Formula & Space group & System & Functional & Remark & Result & experiment \\
\hline
Cu-Ag-Au compound Cu2Ag2Au3 & No. 65 & - & DFT-r2SCAN & - & V/N 16.0 Å^3/atom & - \\
Ba3Bi2O & Pbam & - & r²SCAN+rVV10 shifted to the HSE06 gap & - & computed blueshift of the absorption onset from the bandgap 0.42 eV; E_onset (direct absorption, α = 10/μm) 1.57 eV; α at 589 nm (direct transitions only) 11 per μm; ideal solar cell efficiency for a 0.5 μm thick absorber with direct absorption only 14.7 % & - \\
C34H28O2 & No. 2 & - & r²SCAN+rVV10 & - & shortest C–H bond length 1.08 angstrom; shortest C–O bond length 1.22 angstrom; C–C nearest-neighbor distance 1.38 angstrom & - \\
Ca-Mg-Au-Al compound CaMgAuAl & No. 12 & (001) surface, 7.6 Å film & optPBE-vdW & - & density of states within about 0.2 eV of the Fermi energy 0.574 states/eV per atom & - \\
Ir2Si/N-terminated diamond(111) Schottky contact & - & - & DFT-r2SCAN & - & interface energy per unit area 4.95 J/m² & - \\
Y8PtAs3Se4 & R-3m & - & DFT-r2SCAN & metallic, and in good metals electrons carry most of the heat & Pugh's ductility index (B/G) 1.79; longitudinal sound velocity vL 4.61 km s⁻¹; shear-wave speed cs 2.61 km s⁻¹; mean sound speed 2.90 km s⁻¹; T_Debye 298 K; amorphous limit of the lattice thermal conductivity 0.65 W m⁻¹ K⁻¹ & - \\
TiPt2 & Immm & pH: 7 & a Pourbaix diagram (r²SCAN, with tabulated energies of ions and oxides) & - & Gibbs free energy relative to the stable Pourbaix phases at 1.23 V and pH 7 2.74 eV per atom; atomic fraction lost to dissolution or gas evolution at pH 7 and 1.23 V (excluding O and H) 0.00 %; volume of oxygen-bearing solid decomposition products relative to the original volume at 1.23 V and pH 7 2.1 & - \\
ordered BaSr0.75Ca0.25Bi & No. 121 & - & DFT-r2SCAN & - & theoretical density 5.558 g cm⁻³; average nearest-neighbor distance 3.568 angstrom; length of lattice vector a 7.311 angstrom; c-axis length 18.88 angstrom; average distance from Ca to its 8 nearest neighbors 3.577 angstrom; average distance from Sr to its 8 nearest neighbors 3.590 angstrom & - \\
Mg-Mn-Au compound MgMnAu4 & No. 123 & - & DFT-r2SCAN & - & number of 3d electrons per manganese atom in filled states 5.5; manganese 3d band centre (filled states only, Fermi level at zero) -3.32 eV; number of 5d electrons per gold atom in filled states 9.8; gold 5d band centre (filled states only, Fermi level at zero) -4.65 eV & - \\
HfGe2 (hafnium digermanide) & No. 180 & - & DFT-r2SCAN & - & PDOS(EF) of hafnium 5d orbitals per eV per atom of Hf 0.57; PDOS(EF) of germanium 4s orbitals per eV per atom of Ge 0.025; PDOS(EF) of germanium 4p orbitals per eV per atom of Ge 0.18 & - \\
lanthanum hafnium selenide LaHf4Se8 & No. 166 & - & r²SCAN+rVV10 & - & density of electronic states at εF 0.31 per eV per atom & - \\
thallium lead oxide Tl2Pb2O3 & No. 15 & - & DFT-r2SCAN & - & average volume of thallium atoms by Bader partitioning 31.8 Å³; average volume of lead atoms by Bader partitioning 25.7 Å³; average volume of oxygen atoms by Bader partitioning 14.5 Å³ & - \\
HfZrN2 & R-3m & (10-11) surface, ending in half a plane of Hf over N & DFT-r2SCAN & - & surface energy per unit area 2.31 J/m² & - \\
barium bismuth niobium oxide BaBiNbO6 & No. 163 & v_Nb⁰ defect, Nb-rich & DFT-r2SCAN & - & formation energy of the unrelaxed defect 18.17 eV & - \\
ordered Ta2.5Nb2.5Si3 & No. 8 & - & DFT-r2SCAN & metallic, and in good metals electrons carry most of the heat & Pugh's ductility index (B/G) 1.80; longitudinal sound velocity vL 6.06 km s⁻¹; shear-wave speed cs 3.42 km s⁻¹; mean sound speed 3.81 km s⁻¹; T_Debye 451 K; amorphous limit of the lattice thermal conductivity 1.1 W m⁻¹ K⁻¹ & - \\
Y3Sb2Se & No. 164 & - & r²SCAN+rVV10 & - & imaginary part of the interband dielectric function at 3 eV 9.6; imaginary part of the interband dielectric function at 5 eV 8.9 & - \\
thallium copper sulfide TlCu6S4 & No. 139 & - & DFT-r2SCAN & - & resistivity–mean free path product along the worst axis 142 ×10⁻¹⁶ Ω m² & - \\
Nb-V-Cr-Ru compound NbVCrRu & No. 99 & - & DFT-r2SCAN & - & mean atoms-in-molecules (AIM) charge on Nb 0.74 e; mean atoms-in-molecules (AIM) charge on V 0.79 e; mean atoms-in-molecules (AIM) charge on Cr -0.30 e; mean atoms-in-molecules (AIM) charge on Ru -1.23 e & - \\
HfMnRh2 & P4/mmm & - & DFT-r2SCAN & - & real part of the dielectric function at 633 nm 7.6; imaginary part of the relative permittivity at 633 nm 28 & - \\
palladium vanadium oxide PdV3O9 & No. 15 & - & DFT-r2SCAN & - & band gap pressure coefficient -88.4 meV/GPa; computed slope of Eg versus the natural logarithm of volume 2.96 eV; computed logarithmic volume derivative of the minimum direct bandgap 2.96 eV; slope of ln(magnetic moment) vs. ln(volume) 0.17; bulk modulus 33.5 GPa & - \\
wurtzite gallium(III) nitride & No. 186 & Zn_Ga–v_Ga complex & DFT-HSE06 & Zn_Ga–v_Ga(0) can rearrange into a lower defect; the host may rearrange around Zn_Ga–v_Ga(0); Zn_Ga–v_Ga can rearrange into a lower defect & acceptor ionization energy (0/1−) 1.46 eV; (0/1−) CTL below the CBM 1.73 eV & - \\
HfSiO4(110) covered by TiN(100) & - & - & r²SCAN+rVV10 with HSE06 band edges & this method failed a lab check: a barrier's change between two metals on one substrate & ΦBn 1.75 eV; ΦBp 5.54 eV & - \\
a-ZnO-GeO2-SiO2 (26 mol% GeO2 and 24 mol% SiO2, balance ZnO) & - & - & r²SCAN+rVV10 & a learned potential made the glass & average Z*(Ge) 3.37 e; average Z*(O) -1.81 e; average Z*(Si) 3.24 e; average Z*(Zn) 2.14 e & - \\
Ca-Ni-Sn compound Ca3Ni6Sn5 & No. 71 & - & DFT-r2SCAN & - & resistivity–mean free path product along the worst axis 28.3 ×10⁻¹⁶ Ω m² & - \\
NbP2 & P6/mmm & - & DFT-r2SCAN & - & density of states within about 0.2 eV of the Fermi energy 0.643 states/eV per atom; average band velocity magnitude at EF 6.701 10⁵ m/s & - \\
Rb2LiPCl6 & No. 225 & - & r²SCAN + spin-orbit coupling & - & valence-band spin splitting Δv 0.00 meV; spin-splitting parameter α of the valence band 0.00 eV Å; conduction-band spin splitting 0.00 meV; conduction-band spin-splitting coefficient α 0.00 eV Å & - \\
strontium chromium americium oxide SrCrAmO4 & No. 107 & - & r²SCAN+U & - & mean atoms-in-molecules (AIM) charge on Sr 1.58 e; mean atoms-in-molecules (AIM) charge on Cr 1.84 e; mean atoms-in-molecules (AIM) charge on Am 2.02 e; mean atoms-in-molecules (AIM) charge on O -1.36 e & - \\
double perovskite La2CuIrO6 & No. 2 & - & r²SCAN+U & - & intraband plasma frequency 0.26 eV; rms electron group velocity at EF 0.91 ×10⁵ m/s; bulk resistivity × electron mean free path 705 ×10⁻¹⁶ Ω m²; ħω_p,min 0.20 eV; maximum Drude plasma frequency 0.34 eV; ρλ product along the best axis 469 ×10⁻¹⁶ Ω m² & - \\
barium zinc tin sulfide Ba2ZnSnS5 & No. 36 & - & r²SCAN+rVV10 & - & shear modulus μ 22.8 GPa; elastic modulus (E) 58.6 GPa; Poisson ratio 0.29; theoretical density 4.53 g cm⁻³; bulk modulus 45.2 GPa; AU 0.85 & - \\
In2S3 (indium sulphide) & No. 169 & - & r²SCAN+rVV10 & - & shear modulus μ 14.0 GPa; elastic modulus (E) 36.1 GPa; Poisson ratio 0.29; theoretical density 4.21 g cm⁻³; bulk modulus 28.4 GPa; AU 0.17 & In2S3 (I41/amd): density = 4.63 g/cm³, bulk modulus = 63 GPa (powder, high-pressure X-ray diffraction) \\
lead tin sulfide PbSnS2 & No. 2 & - & r²SCAN+rVV10 & - & V/N 25.1 Å^3/atom & - \\
cadmium bismuth antimonide CdBiSb & No. 2 & - & DFT-HSE06 & - & computed bandgap energy 0.00 eV & - \\